{"formula": "C11H17Br2InN4OS", "sg": "P-1, no. 2", "xc": "HSE06", "theoretical least direct gap [eV]": 2.77, "theoretical band gap with spin-orbit coupling [eV]": 2.68}
{"formula": "Sr4PdBi8", "sg": "Pmm2", "xc": "r²SCAN+rVV10", "plasma frequency [eV]": 3.48, "rms Fermi velocity [×10⁵ m/s]": 6.67, "resistivity times mean free path [×10⁻¹⁶ Ω m²]": 31.3, "lowest plasma frequency [eV]": 1.33, "highest plasma frequency [eV]": 4.28, "resistivity times mean free path along best axis [×10⁻¹⁶ Ω m²]": 23.0}
{"formula": "L21 TiMn2Al", "xc": "PBEsol", "net magnetic moment [μB/atom]": 0.7}
{"formula": "wurtzite gallium phosphide(21-30) surface", "xc": "r²SCAN+rVV10", "surface energy [J/m2]": 1.0, "experiment": "GaP (zinc-blende, F-43m): surface energy 1.9 J/m² ((110) face)"}
{"formula": "NaNbSeS", "sg": "P6_3mc, no. 186", "xc": "r2SCAN", "mean on site force constant (Na) [N/m]": 45, "mean on site force constant (Nb) [N/m]": 281, "mean on site force constant (Se) [N/m]": 166, "mean on site force constant (S) [N/m]": 162}
{"formula": "WTe2 (tungsten ditelluride)", "sg": "R3m, no. 160", "xc": "r2SCAN", "refractive indices for light polarised (across c)": 4.192, "refractive indices for light polarised (along c)": 2.805}
{"formula": "Ba2ZnF6", "sg": "Cmce", "xc": "r2SCAN", "remark": "without LO-TO splitting", "highest zone-center phonon frequency [cm-1]": 477}
{"formula": "Cmcm Ta3N5(001) on R-3m CdCl2(0001)", "xc": "r²SCAN+rVV10", "work of separation [J/m²]": 0.326, "shortest distance across [Å]": 2.92, "interface dipole [eV]": 0.700}
{"formula": "NiSbTe3", "sg": "C2/m, no. 12", "xc": "r²SCAN+rVV10", "nearest neighbours (Ni–Te) [Å]": 2.58, "nearest neighbours (Sb–Te) [Å]": 2.87}
{"formula": "Cs3AsO4 (cesium arsenate)", "sg": "Imm2, no. 44", "xc": "HSE06+BSE", "binding energy of the lowest direct exciton [eV]": 1.080, "refractive index at 589 nm with excitons": 1.760}
{"formula": "Ag15GaRhSn7Se8S16", "sg": "P1", "xc": "r²SCAN+rVV10", "formation energy [eV/atom]": -0.3}
{"formula": "Lu2Si2O7", "sg": "P43212", "xc": "r2SCAN", "volume [Å³/atom]": 12, "experiment": "volume 11.70 Å³/atom (293 K, diffraction)"}
{"formula": "Ba3Mg2PuO9", "sg": "P-3m1", "xc": "r2SCAN", "net magnetic moment [μB/atom]": 0.1}
{"formula": "MnWFeB2", "sg": "Cmmm", "xc": "SevenNet-l3i5 (machine-learned potential)", "volume [Å³/atom]": 10}
{"formula": "CaIn2As2", "sg": "R-3m", "case": "at 600 K", "xc": "r²SCAN+rVV10", "lattice thermal conductivity (a) [W/(m K)]": 2.7, "lattice thermal conductivity (b) [W/(m K)]": 2.7, "lattice thermal conductivity (c) [W/(m K)]": 2.5}
{"formula": "periclase (magnesium oxide)", "case": "V(Mg)–Li(Mg) pair", "xc": "r2SCAN", "lowest energy found relative to the nearest pair (charge -3, 4.21 Å apart) [eV]": -0.15}
{"formula": "BaLaCuS3", "sg": "Pnma", "case": "at 300 K", "xc": "r2SCAN", "median free path (heat carriers) [nm]": 26, "median speed (heat carriers) [km/s]": 2.4, "median lifetime (heat carriers) [ps]": 9.8}
{"formula": "Zn4P6ON12", "sg": "I-43m, no. 217", "case": "electrons as charge carriers", "xc": "r²SCAN + spin-orbit coupling", "Seebeck coefficient at 600 K (doping 1e+18 per cm³) [μV/K]": -656, "Seebeck coefficient at 600 K (doping 1e+19 per cm³) [μV/K]": -458, "Seebeck coefficient at 600 K (doping 1e+20 per cm³) [μV/K]": -263, "Seebeck coefficient at 600 K (doping 1e+21 per cm³) [μV/K]": -84}
{"formula": "Ra3Fe2O6", "sg": "I4/mmm", "xc": "r²SCAN+U", "theoretical least direct gap [eV]": 2.03, "theoretical band gap with spin-orbit coupling [eV]": 2.04}
{"formula": "zirconium niobium carbide Zr3NbC4", "sg": "R-3m, no. 166", "case": "(0001) facet, a half-occupied layer of Nb termination above C", "xc": "r2SCAN", "surface energy [J/m2]": 3.8}
{"formula": "Ge3Pb5", "sg": "P-43m, no. 215", "xc": "PBEsol", "volume [Å³/atom]": 34}
{"formula": "LaCoPO (lanthanum cobalt oxyphosphide)", "sg": "P4/nmm, no. 129", "case": "temperature: 300, mass of: O, mass: 64.0", "xc": "Boltzmann equation in the hybrid HSE06, with O's mass set to 64", "remark": "without scattering by electrons or spins, k-mesh untested; metallic, and in good metals electrons carry most of the heat; the lattice part leaves out scattering by electrons, so may be too high", "lattice thermal conductivity along b at 300 K by the Boltzmann equation in HSE06, with one element's mass changed [W/(m K)]": 19.70, "lattice thermal conductivity along c at 300 K by the Boltzmann equation in HSE06, with one element's mass changed [W/(m K)]": 4.77}
{"formula": "HfZrO4", "sg": "Cmmm", "xc": "BEEF-vdW", "bulk modulus [GPa]": 200}
{"formula": "Li4Ce3Ge4", "sg": "Immm", "xc": "r2SCAN", "largest spin moment within a sphere [μB]": 0.92}